Computed values

Mn4Zn5Ga2 (P2/m) | r2SCAN | atomic volume 14.6 Å^3/atom
Ni4Zn5As4 (P-43m) | r2SCAN | atomic volume 14.5 Å^3/atom
Ba2Zn2O2TeSe (P3m1) | r2SCAN | atomic volume 24.4 Å^3/atom
MgLaLuSiO6 (R3) | optB86b-vdW | atomic volume 10.7 Å^3/atom
Fr4CrPo4 (I-42m) | r²SCAN+rVV10 | atomic volume 52.5 Å^3/atom
Na2AgYF6 (P21/c) | r2SCAN | atomic volume 15.1 Å^3/atom
Ti5NbC3N3 (P3m1) | r²SCAN+SOC | atomic volume 10.0 Å^3/atom
ordered PbSe0.5S0.5 (P4/mmm), periodic 1/1 multilayer | r²SCANh | atomic volume 28.0 Å^3/atom
BaFeSi4O10 (P21212) | r²SCAN+U | atomic volume 14.2 Å^3/atom [experimental value: volume = 13.62 Å³/atom (diffraction)]
TiTaAl (P63/mmc) | PBEsol | atomic volume 16.3 Å^3/atom
Sr2RuH6 (Fm-3m), (001)-plane biaxial strain: +3% | LDA | atomic volume 12.0 Å^3/atom [experimental value: unstrained Sr2RuH6 (Fm-3m): volume = 12.19 Å³/atom (diffraction)]
TiWCu (P4/nmm), (110)-plane biaxial strain: +2.4% | PBEsol | atomic volume 14.7 Å^3/atom
PbLa3I3 (I4132) | r²SCAN+rVV10 | atomic volume 38.7 Å^3/atom [experimental value: volume = 37.55 Å³/atom (293 K, diffraction)]
rhombohedral Cr2S3 | r2SCAN | atomic volume 17.2 Å^3/atom
Cu2CdIn2Se5 (Cm) | r²SCAN+rVV10 | atomic volume 25.0 Å^3/atom
Tl2Cu2SiTe4 (Fmm2), no spin | r²SCAN+rVV10 | atomic volume 26.9 Å^3/atom